Simulation summary

| Compound | Symmetry | Theory | Remark | Energy of formation [eV per atom] | observed |
|---|---|---|---|---|---|
| Ru2RhPt | P4mm | r2SCAN | - | 0.00 | - |
| MgAgZn2Se4 | I-42m | MS0 | doubtful: it includes the strain energy of another functional's geometry | -0.61 | - |
| Ba6Sr2Ca | P21/m | r2SCAN | - | -0.05 | - |
| Y2Ni3MnGe4 | P-4m2 | PBEsol | - | -0.68 | - |
| Ag2TcBr6 | R-3 | r2SCAN+rVV10 | - | -0.52 | - |
| Ni3Sn-type lanthanum trialuminide | P63/mmc | AM05 | - | -0.43 | formation enthalpy = -176 kJ/mol (powder, direct calorimetry) |
| HfGa2Al3 | P-4m2 | SevenNet-0 (machine-learned potential) | - | -0.23 | - |
| La3RhSn | Amm2 | r2SCAN | - | -0.75 | - |